Calculations on Ca2AuGa5 (Cmcm) with r²SCAN yield a K_0 of 63 GPa.
Calculations on Al5Rh2 (P63/mmc) (300 K) with r²SCAN yield a cubic-to-harmonic force ratio in percent at classical thermal displacements of 15, a four-phonon share of heat-carrying phonon scattering in per cent of 5 and a wave-like tunneling share of κ_L in percent of 6.
Calculations on Ac3TmP2N6 (P-3m1) with r²SCAN yield a m_e* of 0.69 m_0.
With r²SCAN+rVV10, we obtain for C24H32N6NiO12 (P-1) an enthalpy of formation of -0.44 eV atom⁻¹.
With r²SCAN, we obtain for a neutral V_Ru center in L12 Ru3Nb (μ_Ru at the Ru-rich limit) an unrelaxed defect formation energy of 2.42 eV and a change in total magnetic moment of 0.0 Bohr magnetons.
Calculations on A15 AuV3 (Pm-3n) with r²SCAN yield a root-mean-square displacement of V along one axis at 0 K of 0.043 Å and a root-mean-square displacement of Au along one axis at 0 K of 0.030 Å.
Calculations on In16Au2Ag5Ni (I222) with GGA-PBEsol yield an electronic density of states near the Fermi level (within about 0.4 eV) of 0.377 states/eV per atom and an alloy formation enthalpy from the Ibam parent compounds Ag3AuIn8 and Ni3AuIn8 of 6.999 meV per atom.
Calculations on Mg2SrP2O8 (P-3) with PET-MAD-S 1.6 (machine-learned potential) yield a minimum optical phonon frequency ω_min at the Γ point (imaginary modes negative) of 76.84 cm⁻¹, a lattice thermal conductivity (κ_xx + κ_yy + κ_zz)/3 at 300 K of 1.648 W/(m K), a lattice thermal conductivity perpendicular to the c axis at 300 K of 1.723 W/(m K), a lattice thermal conductivity in the c direction at 300 K of 1.498 W/(m K) and a Tr(κ_L)/3 at 300 K with zero isotopic mass variance of 1.651 W/(m K).
With HSE06 with spin–orbit coupling, we obtain for conduction electrons in AgCaP (P-62m) an absolute Seebeck coefficient S(T = 300 K) at doping level N = 1e+18 cm⁻³ of -160 uV/K and an absolute Seebeck coefficient S(T = 300 K) at doping level N = 1e+19 cm⁻³ of -54 uV/K.
With r²SCAN+rVV10, we obtain for In2Cd3Se3S3 (R3) a m_e* of 0.20 m_0.
Calculations on Rh substituting for Sr in cubic SrTiO3 (Pm-3m) (1 in 8) with MACE-MPA-0 (machine-learned potential) (remark: doubtful: the cell's symmetry or starting geometry may have kept it from a lower structure) yield a substitution energy E_sub of 8.53 eV.
Calculations on PbGe3Si8 (P3m1) with r²SCAN+SOC yield an electronic density of states near the Fermi level (within about 0.4 eV) of 0.089 states/eV per atom.
Calculations on In3Ni2Y (Cmcm) with r²SCAN yield an imaginary dielectric function ε_2 (interband only) at 0.5 eV of 42, an imaginary dielectric function ε_2 (interband only) at 0.75 eV of 41, an imaginary dielectric function ε_2 (interband only) at 1 eV of 45, an imaginary dielectric function ε_2 (interband only) at 1.25 eV of 35, an imaginary dielectric function ε_2 (interband only) at 1.5 eV of 28 and an imaginary dielectric function ε_2 (interband only) at 2 eV of 17.
Calculations on InBa2SbO (P21/m) with r²SCAN+rVV10 yield a B/G of 1.96, a speed of sound (longitudinal) of 3.32 km/s, a transverse wave speed c_T of 1.83 km/s, a Debye velocity of 2.04 km/s, a Debye characteristic temperature of 191 K and an amorphous limit of the lattice thermal conductivity of 0.39 W/(m K).
Calculations on Ir3NiSb8 (P2/m) with r²SCAN yield an imaginary dielectric function ε_2 (interband only) at 0.5 eV of 19, an imaginary dielectric function ε_2 (interband only) at 0.75 eV of 17, an imaginary dielectric function ε_2 (interband only) at 1 eV of 18, an imaginary dielectric function ε_2 (interband only) at 1.25 eV of 16, an imaginary dielectric function ε_2 (interband only) at 1.5 eV of 15 and an imaginary dielectric function ε_2 (interband only) at 2 eV of 16.
Calculations on Cu4Si (I4/m) with r²SCAN yield a reflectance at 450 nm of 52 %, a reflectance at 550 nm of 48 %, a reflectance at 633 nm of 69 % and a reflectance at 650 nm of 74 %.
With r²SCAN+rVV10 with HSE06 band edges, we obtain for Y3Al5O12(110) with a LaLuO3(001) overlayer a valence-band offset (LaLuO3 minus Y3Al5O12) of 0.71 eV and a conduction-band offset (LaLuO3 minus Y3Al5O12) of 1.01 eV.
Calculations on InMnZnS4 (Imma) (600 K) with r²SCAN (remark: metallic, and in good metals electrons carry most of the heat; the lattice part leaves out scattering by electrons, so may be too high) yield a phonon thermal conductivity in the a direction inside one 100 nm grain of 1.7 W/(m K), a phonon thermal conductivity in the b direction inside one 100 nm grain of 1.7 W/(m K) and a κ_L ∥ c (within one 100 nm grain) of 1.6 W/(m K).
With r²SCAN with HSE06 band edges, we obtain for crystalline MoWC2/a-HfO2, with 4.5 interfacial O atoms per nm² (remark: a learned potential made the glass; doubtful) an E_F − E_v at the interface of 3.803 eV.
With r²SCAN+U, we obtain for PdCoCsF6 (Imma) a hull distance of 18 meV per atom and a D_calc of 4.62 g/cm³.
With r²SCAN, we obtain for Rb3CdB5O10 (P21/c) a principal component of the electric field gradient at the cadmium site of 8.73 ×10²¹ V/m² and an asymmetry parameter η of the Cd EFG tensor of 0.68.
Calculations on a neutral V_Br center in antifluorite potassium hexabromoiridate(IV) (supercell of 36 atoms) with GGA-PBEsol yield an electronic density of states near the Fermi level (within about 0.4 eV) of 0.678 states/eV per atom.
Calculations on iron orthotitanate (Fe2TiO4) (C2/c) with r²SCAN+U yield a stiffness coefficient c11 of 194 GPa, a stiffness coefficient c12 of 139 GPa, a stiffness coefficient c13 of 160 GPa, a stiffness coefficient c22 of 236 GPa, a stiffness coefficient c23 of 129 GPa and a stiffness coefficient c33 of 197 GPa.
Calculations on Pd6Ba2Sb (C2/m) with r²SCAN yield an unscreened intraband plasma energy of 3.40 eV, a minimum Drude plasma frequency over polarization directions of 2.81 eV, a percentage of solar radiation absorbed by an opaque slab of 48 %, a light transmittance τ_v of a 10 nm layer of 35 %, a hyperbolic bandwidth of 0.00 eV and a mean ε2 over 800–2500 nm (interband only, no Drude term) of 24.
With r²SCAN, we obtain for Sr2TiO(PO4)2 (Cc) a constant-volume specific heat capacity at 298 K of 0.559 kJ/(kg K).
Calculations on a (121)-oriented surface of NbLi4O4 (I4/m) (2 O termination above Li2Nb) with r²SCAN yield a work function φ of 4.05 eV.
With r²SCAN, we obtain for VCr2O5 (Cmcm) a shear modulus G of 97 GPa and an elastic modulus of 249 GPa.
Calculations on ScPd2Ga (Fm-3m) with r²SCAN yield a unit cell dimension a of 6.337 Å. In experiments on it, a = 6.331 Å (polycrystal, Guinier powder XRD).
With r²SCAN+U, we obtain for MoSnGaO6 (P42nm) a valence-band separation E_v1 − E_v2 within the VBM spin channel of 0.49 eV.
Calculations on LaNiRh (P-6m2) with r²SCAN yield a perceptual lightness L* of 81, a redness (a*) of 0.00, a yellowness (b*) of 0.00 and a colour coordinate C* (CIELAB) of 0.00.
Calculations on LiTi3Se6 (P-3m1) with r²SCAN+rVV10 yield a principal component of the electric field gradient at the lithium site of -0.03 ×10²¹ V/m².
With r²SCAN with HSE06 band edges, we obtain for Ir on Si's site in β-Si3N4 (P63/m) an unpaired-electron count n_unp at a net charge of +2 of 1, an unpaired-electron count n_unp at a net charge of +1 of 0.00, an unpaired-electron count n_unp at a net charge of 0 of 1, an unpaired-electron count n_unp at a net charge of -2 of 1 and an unpaired-electron count n_unp at a net charge of -3 of 0.00.